compound, space group, case, experiment, method, remark, result
Hg0.486Mg0.514Te, F-43m, random alloy, -, r²SCAN+rVV10, -, "mixing energy per atom (ΔE_mix) 11.7 meV atom⁻¹; alloy interaction parameter 0.094 eV per shared site; mass per unit volume 5.80 g cm⁻³; deviation from Vegard's law, (V − V_Vegard)/V_Vegard -0.1 %"
TmAu (110)/CrN (100) junction, -, -, -, r²SCAN+rVV10, this method failed a lab check: work of separation, work of separation 2.22 J m-2
NpO₂, Fm3̄m, -, -, r²SCAN+U, -, mean atoms-in-molecules (AIM) basin volume for Np 15.6 Å^3; mean atoms-in-molecules (AIM) basin volume for O 12.3 Å^3
Na₃Hg₂, P4₂/mnm, -, "volume 27.57 Å³/atom (193 K, diffraction)", r²SCAN, -, V/N 27 Å3/atom
Mg₃AgIn, Pm3̄m, "neutral silver-on-indium antisite defect, 30-atom cell, from the pure elements", -, PET-OMAD-S (machine-learned potential), -, E_f -0.3 eV
Sr2V3O8, C2/m, -, -, r²SCAN+U and HSE06, -, position of the strongest infrared absorption band 550 1/cm; intensity of the strongest IR band 2554 km/mol; total infrared intensity 14373 km/mol; maximum polar LO phonon wavenumber 838 1/cm
Ti₂CrNiRh₂Al₂, P4̄m2, -, -, r²SCAN, -, saturation magnetic polarisation Js 0.12 T; electron spin polarisation at εF -11 %
BaSrAg₅Al₅, Amm2, -, -, r²SCAN, -, interband ε2 at 0.5 eV 76; interband ε2 at 0.75 eV 40; interband ε2 at 1 eV 25; interband ε2 at 1.25 eV 26; interband ε2 at 1.5 eV 27; interband ε2 at 2 eV 24
Ca3AsN, Pm-3m, holes, -, r²SCAN + SOC, "The undoped crystal's own electrons and holes change the coefficient by 10 μV/K or more up to 10¹⁸ per cm³ at 900 K, and the second set's often at heavier doping and lower temperature too. Those values hang on the gap, and on giving electrons and holes the same relaxation time. r2SCAN usually makes a gap too narrow. HSE06 gives these bands a gap of 1.44 eV", peak thermoelectric power factor per relaxation time at room temperature for a thermopower magnitude of 100 μV/K or more 4.5 ×10¹⁰ W/(m K² s)
Y₃Au, Cmcm, -, -, r²SCAN, -, density of states at the Fermi energy 0.85 per eV per atom
C12H10BrN3O2S, P-1, -, -, r²SCAN+rVV10, -, formation energy per atom -0.1 eV atom⁻¹
Zr₆ReOs₂, I4/mmm, -, -, revTPSS, -, mass per unit volume 10.88 g cm⁻³; Fermi-level density of states 0.98 per eV per atom